Calculated properties

crystal	space group	system	theory	remark	result	experiment
Ta-Ni-Rh compound Ta6NiRh	Pm-3	-	r2SCAN meta-GGA	-	reflectivity for light of wavelength 450 nm 68 %; reflectivity for light of wavelength 550 nm 64 %; reflectivity for light of wavelength 633 nm 66 %; reflectivity for light of wavelength 650 nm 66 %	-
Mo-Cr-Ru compound MoCr4Ru	F-43m	-	r2SCAN meta-GGA	-	imaginary part of the dielectric constant due to interband transitions at 0.5 eV 128; imaginary part of the dielectric constant due to interband transitions at 0.75 eV 77; imaginary part of the dielectric constant due to interband transitions at 1 eV 50; imaginary part of the dielectric constant due to interband transitions at 1.25 eV 52; imaginary part of the dielectric constant due to interband transitions at 1.5 eV 59; imaginary part of the dielectric constant due to interband transitions at 2 eV 42	-
Co3Si	P63/mmc	-	r²SCAN+rVV10	-	DOS near E_F (about ±0.2 eV) 0.896 states/eV per atom	-
ZnGa6Al2	P-6m2	-	r2SCAN meta-GGA	-	volume-normalized absorption cross section of a small nanosphere in water (400–700 nm) 1.4 μm²/μm³; volume-normalized absorption cross section of a small nanosphere in water (700–1350 nm) 0.40 μm²/μm³	-
copper zinc indium sulfide CuZn3InS5	C222_1	-	DD-r²SCANH with spin-orbit coupling	-	calculated band gap 2.5 eV	-
tetragonal RuO2(101)/trigonal La2O3(0001)	-	-	r²SCAN+rVV10	this method failed a lab check: work of separation	ideal work of separation 1.49 J m-2	-
Ni-Ag-Cu compound Ni2AgCu5	C2/m	ε = +3% along [001], all other strain components zero	DFT (PBEsol)	-	calculated band gap 0.0 eV	-
Mo	Im-3m	-	r²SCANh	-	polycrystalline shear modulus G 138 GPa; tensile modulus (isotropic) 357 GPa; isotropic Poisson ratio ν 0.291; C11 520 GPa; C12 167 GPa; C13 167 GPa	shear modulus = 117 GPa (297 K), Young's modulus = 331 GPa (wire filament), Poisson's ratio = 0.293 (fiber), C11 = 450 GPa (bcc), C12 = 176 GPa (single crystal, 293 K, ultrasonic)
Ba2BiO4	C2	-	r2SCAN meta-GGA	-	calculated minimum direct band gap 0.87 eV; calculated band gap including spin-orbit coupling 0.22 eV	-
MgGeF6	Fm-3m	-	r2SCAN meta-GGA	-	CBM effective mass 0.60 m_0	-
Mg-Zn-Ga compound MgZn6Ga12	R-3	-	r2SCAN meta-GGA	-	unsigned quadrupole coupling constant (QCC) of Zn 6.25 MHz; highest nuclear quadrupole resonance frequency of zinc 1.66 MHz	-
zinc oxide ZnO	-	substitutional Cu on the Zn site	HSE06 hybrid DFT	-	(+/0) level relative to the valence band maximum 0.19 eV; (+/0) level's depth below the conduction band minimum 2.34 eV	-
KGeO(PO4)	Pna2_1	-	r2SCAN meta-GGA	-	average atomic basin volume of potassium from Bader analysis 19.2 Å³; average atomic basin volume of germanium from Bader analysis 6.0 Å³; average atomic basin volume of phosphorus from Bader analysis 2.7 Å³; average atomic basin volume of oxygen from Bader analysis 14.3 Å³	-
Cs6Au3BrCl2	C2/m	-	r²SCAN+rVV10	-	formation energy per atom -1.2 eV per atom	-
scandium selenide Sc2Se3	Fddd	-	HSE06 hybrid DFT	-	calculated minimum direct band gap 1.47 eV	band gap = 2.13 eV
ordered Hf0.25Zr0.25Ti0.5NiGe	Pm	[010]–[001] shear strain: +2.25%	PET-MAD-S 1.6 (machine-learned potential)	-	lowest optical phonon frequency at Γ (imaginary shown as negative) 108.5 cm-1	-
Ti3SiC2	P6_3/mmc	-	r2SCAN meta-GGA	-	thermal expansion coefficient along the a axis at 300 K 6.8 ppm/°C; axial thermal expansivity (1/b)(db/dT) at 300 K 6.8 ppm/°C; axial thermal expansivity α_c at 300 K 7.6 ppm/°C	linear thermal expansion coefficient = 8.6 10⁻⁶/K (polycrystal, in the basal plane, 298 to 1273 K, high-temperature neutron diffraction), linear thermal expansion coefficient = 9.3 10⁻⁶/K (312 MAX phase, along c, high-temperature diffraction)
C2H8NNaO6P2	P-1	-	r²SCAN+rVV10	-	shear modulus of elasticity 14.4 GPa; E 37.2 GPa; Poisson's ratio 0.29; density 2.04 g cm⁻³; inverse volume compressibility 25.4 GPa; elastic anisotropy index Aᵁ 2.3	-
libethenite-type Zn2(PO4)(OH)	-	-	r2SCAN meta-GGA	-	CBM effective mass 0.43 m_0	-
Ca-Ga compound CaGa4	I4/mmm	(001) facet, terminated by half a layer of Ca, with Ga beneath	r2SCAN meta-GGA	-	E_vac − E_F 3.5 eV	-
Yb-Ag compound YbAg	Pm-3m	(111) facet, Ag-terminated, with Yb beneath and, on the other side, Yb-terminated, with Ag beneath	r2SCAN meta-GGA	-	mean surface energy γ 0.90 J m-2; mean tensile surface stress averaged over in-plane directions 0.6 N/m	-
Mg-In-Al compound MgInAl	C2/m	-	r2SCAN meta-GGA	-	unscreened Drude plasma frequency ħω_p 8.53 eV; minimum Drude plasma frequency over polarization directions 6.91 eV; lowest plasmon frequency 12.35 eV; −ε_1/ε_2 at 633 nm 2.1; opaque-surface solar absorptance α_sol 12 %; T_vis of a 10 nm film 14 %	-
Co39Fe24Ti12B25 metallic glass (at.%)	-	-	r2SCAN meta-GGA	a learned potential made the glass	density 7.258 g cm⁻³; average coordination number Z 12.1; average nearest-neighbor bond length 2.442 Å; energy of formation ΔE_f -0.119 eV per atom	-
rhombohedral GeTe(11-20)/monoclinic B4C(010)	-	-	r²SCAN+rVV10	-	d_min (film–substrate) 2.02 Å	-